Q: What does r²SCAN give for hexagonal La1 Pd1 Sb1 (P63mc, #186)?
A: The density ρ is 7.96 g/cc, the energy relative to the most stable decomposition products is -104 meV atom⁻¹, the cohesion energy is 4.79 eV atom⁻¹ and the density of states at the Fermi level is 0.137 per eV per atom.

Q: What does r²SCAN give for chalcopyrite copper aluminum disulfide?
A: The volume is 18.4 A^3/atom.
As measured, CuAlS2 (I-42d) has a volume of 18.38 Å³/atom (diffraction).

Task: estimate the r²SCAN+rVV10 result for orthorhombic Hg1 Na1 O4 V1 (Cmcm, #63).
Answer: energy relative to the most stable decomposition products 6 meV atom⁻¹

Q: What does r²SCAN+rVV10 give for monoclinic P2 Se6 Sn1 Sr1 (P21, #4)?
A: The formation energy is -0.71 eV atom⁻¹.

Task: estimate the PET-OMAD-S (machine-learned potential) result for cubic Ge1 Pt1 Zr1 (F-43m, #216).
Answer: softest optical mode frequency at q = 0 (negative if unstable) 177.4 cm^-1, average lattice thermal conductivity at 300 K 13.52 W m⁻¹ K⁻¹ and average κL at 300 K (isotopically pure) 14.05 W m⁻¹ K⁻¹

Task: estimate the r²SCAN+rVV10 result for orthorhombic Ir1 S1 Sb1 Se2 (Pnma, #62).
Answer: density ρ 7.62 g/cc, energy relative to the most stable decomposition products 46 meV atom⁻¹ and cohesion energy 4.15 eV atom⁻¹

Q: What does GGA-PBE give for orthorhombic Ge1 Si1 W1 (Amm2, #38) (+2% uniaxial strain along [010], other dimensions held)?
A: The strain energy Es is 6.968 meV atom⁻¹ and the stress along the uniaxial loading direction (positive for tension) is 7.648 GPa.

Task: estimate the PBEsol+DMFT at 600 K with a fixed double counting, paramagnetic result for tetragonal Ca1 Co2 K1 N2 (P-4m2, #115) (double counting: fixed, kelvin: 600).
Answer: DMFT spectral gap in the paramagnetic state 0.0 eV, largest long-lived local moment of the paramagnet along a single axis from dynamical mean-field theory 1.6 μB and largest equal-time local moment ⟨m_z²⟩^(1/2) from dynamical mean-field theory (DMFT) 1.87 μB

Q: What does GGA-PBEsol give for tetragonal Cu1 In1 Ni1 (I4mm, #107)?
A: The softest optical mode frequency at q = 0 (negative if unstable) is 152.1 cm^-1.

Task: estimate the GGA-PBEsol result for 2H-CuInO2 (P63/mmc).
Answer: G_Hill 36.53 GPa, VRH Young's modulus 100.5 GPa, c11 179.1 GPa, c12 78.14 GPa and c13 108.3 GPa

Task: estimate the PBEsol+DMFT at 600 K result for trigonal I6 Mn1 Tc1 (P-31m, #162) (double counting: following, kelvin: 600).
Answer: magnetic-ion share of the DMFT DOS at the gap edge where that share is smaller (0 if gapless or if a wide band sets the gap) 26 %

Task: estimate the HSE result for tetragonal La3 N5 W1 (I4/mcm, #140).
Answer: computed bandgap 1.61 eV

Q: What does revPBE give for CsCl-type ruthenium monosilicide?
A: The volume is 12.7 A^3/atom.

Task: estimate the PET-OMat-S (machine-learned potential) result for cubic Cd2 Ge1 Zn1 (F-43m, #216).
Answer: volume 20.6 A^3/atom

Q: What does r²SCAN, of the electrons alone give for monoclinic mercury(II) thiocyanate (Hg(SCN)2) (C2/m, #12)?
A: The birefringence Δn is 0.647 and the refractive index is 1.969.

Q: What does r²SCAN+rVV10 give for tetragonal Ag1 F5 O2 V2 (I4/mmm, #139)?
A: The largest local moment is 0.72 μB, the magnetization is 0.00 T and the energy gain of the FM state over the most stable alternative spin configuration is -19 meV per magnetic atom.

Q: What does r²SCAN give for Li2PtP (F-43m)?
A: The formation energy is -0.72 eV atom⁻¹.

Q: What does r²SCAN give for monoclinic Gd1 Ge1 Re4 Si1 (P2/m, #10)?
A: The magnetic moment per atom is 0.00 μB/atom.

Task: estimate the phonons alone in PBEsol, at 300 K result for orthorhombic Sn1 Y1 (Cmcm, #63).
Answer: electronic mean free path ℓ at T = 300 K 8.1 nm

Task: estimate the r²SCAN result for orthorhombic In1 Rb1 Sn2 (P212121, #19).
Answer: density ρ 5.43 g/cc and cohesion energy 2.64 eV atom⁻¹

Task: estimate the r²SCAN result for LiTi2O3(OH)3 (Cm).
Answer: density ρ 2.99 g/cc, energy relative to the most stable decomposition products 2 meV atom⁻¹ and cohesion energy 5.27 eV atom⁻¹

Q: What does G0W0 with the Bethe-Salpeter equation (from r²SCAN) give for cubic Ba2 Lu1 O6 V1 (Fm-3m, #225)?
A: The computed optical gap E_opt from G_0W_0 plus the Bethe-Salpeter equation is 2.30 eV, the G0W0-BSE energy of the first direct exciton is 2.36 eV and the computed Eb of the optical-gap exciton is 0.60 eV.

Task: estimate the GGA-PBE result for an orthorhombic C1 Nb1 Ta1 Te1(100) slab (Imm2, #44) (8.0 Å film).
Answer: γ_surf 0.95 J/m²

Q: What does SCAN give for LiTlGe (F-43m)?
A: The DOS within ~0.2 eV of EF is 0.113 states/eV per atom.